First-principles data

TiMn2 (#139), spin-restricted by r²SCAN => volume per atom 12.1 Å3/atom [observed: TiMn2 (P63/mmc): volume 13.27 Å³/atom (diffraction)]